Computed values

r2SCAN predicts that Sc3RuPd2Ga3 in P-62m has a V_zz at the Ga nucleus of 5.62 ×10²¹ V/m², a Ga-site field-gradient asymmetry parameter of 0.31, an absolute value of the nuclear quadrupole coupling constant of gallium of 23.3 MHz and a frequency of the uppermost Ga NQR line of 11.8 MHz.
r2SCAN gives Co1 Hf6 Ir5 in No. 10 a closest Hf–Ir contact distance of 2.72 Å and a closest Hf–Co contact distance of 2.82 Å.
r2SCAN predicts that Ba1 Mg1 O7 Te2 in No. 40 has a largest electro-optic tensor element r_ij of 1.72 pm/V, a (n³r)_max of 13.4 pm/V and a maximum n³r/ε with ε along the applied field of 0.82 pm/V.
r2SCAN+rVV10 gives C13H10Ag3As2NO5 in P-1 an average net Bader charge per Ag atom of 0.63 e, an average net Bader charge per C atom of -0.02 e, an average net Bader charge per As atom of 2.46 e, an average net Bader charge per O atom of -1.18 e, an average net Bader charge per N atom of -1.42 e and an average net Bader charge per H atom of 0.07 e.
r2SCAN+DMFT at 600 K with a fixed double counting, paramagnetic, with an assumed rate for phonons gives Co7 Ni1 in No. 187 (double counting: fixed, bands: r2scan, kelvin: 600) a DMFT resistivity at 600 K of 33 μΩ·cm.
r2SCAN predicts that YPdPt2Ge2 in P-3m1 has a bulk resistivity times mean free path along the axis where the product is largest of 73.9 ×10⁻¹⁶ Ω m².
r2SCAN predicts that Al1 La2 Rh4 Si3 in No. 115 has a closest Rh–Si contact distance of 2.44 Å, a closest Rh–Al contact distance of 2.49 Å and a closest La–Rh contact distance of 3.18 Å.
r2SCAN predicts that BaZnF4 in Cmc21 has an rms vibrational amplitude of F in the a direction at 298 K of 0.122 Å, a u_rms(F) along b at 298 K of 0.142 Å and a u_rms of F along c at 298 K of 0.127 Å.
HSE06 gives Sn3SeS2 in P-3m1 a calculated fundamental gap including spin–orbit effects of 0.16 eV.
r2SCAN gives NaPu(HF2)2F2 in P21/c a closest H–F contact distance of 1.12 Å, a closest Na–F contact distance of 2.29 Å and a closest Pu–F contact distance of 2.32 Å.
r2SCAN+rVV10 gives CeO₂ (110) (Fm3̄m) on BiAlO₃ (112̄0) (R3c) a shortest nearest-neighbour distance across the interface of 2.14 Å.
r2SCAN predicts that Mn4 Sb12 Sr1 in No. 204 has a mean atomic volume of 26.3 Å^3/atom.
r2SCAN predicts that Bi3 Nb1 O7 in No. 20 has a percent change in lattice parameter a per 1% change in volume of 0.43, a relative change in lattice constant b (%) for a volume expansion of 1% of 0.36 and a linear strain along c (%) per 1% increase in volume of 0.21.
r2SCAN predicts that Al1 Sc1 Y2 in No. 123 has an absorptive part of the interband relative permittivity at 3 eV of 6.8 and an absorptive part of the interband relative permittivity at 5 eV of 6.5.
r2SCAN+rVV10 predicts that Tl2ZnSnTe4 in I-42m has a shear modulus of elasticity of 16 GPa and a Young's modulus of 41 GPa.
r2SCAN predicts that M-type GdTaO₄ has a V_zz at the Gd nucleus of -7.81 ×10²¹ V/m², a Gd-site field-gradient asymmetry parameter of 0.97, an absolute value of the nuclear quadrupole coupling constant of gadolinium of 240 MHz, a frequency of the uppermost Gd NQR line of 137 MHz, a V_zz at the Ta nucleus of -25.8 ×10²¹ V/m² and a Ta-site field-gradient asymmetry parameter of 0.15.
r2SCAN predicts that Au1 Ba2 O6 Sc1 in No. 225 (at 300 K) has a median mean free path Λ of thermal energy carriers of 45 nm, a median group velocity of heat-carrying phonons of 3.2 km/s and a median relaxation time of heat-carrying phonons of 15 ps.
r2SCAN gives Fe1 H6 Li3 Na1 in No. 166 a distance to the convex hull of 0.0 meV per atom, a crystal binding energy relative to isolated atoms of 2.59 eV/atom and a theoretical density of 1.71 g/cc.
r2SCAN+rVV10 with HSE06 band edges gives a TiIr₃ (100) (Pm3̄m)/GaSb (100) (F4̄3m) Schottky contact (remark: this method failed a lab check: a barrier's change between two metals on one substrate) a Schottky barrier to the conduction band of 0.707 eV and a Schottky barrier to the valence band of -0.0923 eV.
r2SCAN+rVV10 predicts that Ac3 Na1 Se4 in No. 65 has a shear modulus of elasticity of 28 GPa and a Young's modulus of 72 GPa.
r2SCAN gives C4 Ti3 W1 in No. 166 a shear modulus of elasticity of 216 GPa and a Young's modulus of 521 GPa.
MS2 predicts that Au1 Ca2 P1 in No. 225 has an E_f of -0.89 eV/atom.
r2SCAN gives Al1 Ni7 P2 Sb2 in No. 139 a DOS at E_F of 0.27 per eV per atom.
r2SCAN gives double perovskite MgLa₂GeO₆ (-3% biaxial strain in the (0001) plane, other dimensions held) an electron effective mass m* of 1.05 m₀.
r2SCAN predicts that Ba1 F4 Mg1 in No. 63 has a calculated direct band gap of 8.188 eV. Experimentally, Ba1 F4 Mg1 (Cmc21) has an optical gap of 9.5 eV (absorption onset from transmission and excitation spectra).
r2SCAN+rVV10 gives Al (100) (Fm3̄m) on CaWO₄ (001) (I4₁/a), fit 2 a shortest nearest-neighbour distance across the interface of 1.84 Å and a dipole potential step across the interface of 0.952 eV.
GW (G0W0@PBEsol) gives Ag1 Cu1 O4 Sb2 in No. 1 a calculated direct band gap of 2.180 eV.
r2SCAN gives Au1 Pt7 in No. 225 a mean atomic volume of 15.5 Å^3/atom.
r2SCAN gives BaSr2In2O6 in I4mm a NLO coefficient d_powder of 0.78 pm/V, a largest nonlinear optical coefficient d with fundamental and second harmonic polarised in the same direction of 0.94 pm/V and a Miller's delta of 0.028 pm/V.
r2SCAN predicts that the delta-SrSiO₃(001) surface (2 O termination above O) has an unoccupied surface-state position below the conduction band edge of 0.15 eV and an average surface stress (f_xx + f_yy)/2 (positive in tension) of 0.0 N/m.
r2SCAN predicts that Zr2CuN in Cmcm has an optical absorption per unit volume of a small spherical particle in water between 400 and 700 nm of 18 μm²/μm³ and an optical absorption per unit volume of a small spherical particle in water between 700 and 1350 nm of 4.6 μm²/μm³.
r2SCAN gives Ag3Ga4 in P-1 a real permittivity ε′ at 633 nm of -23 and an imaginary part of the dielectric constant at a wavelength of 633 nm of 27.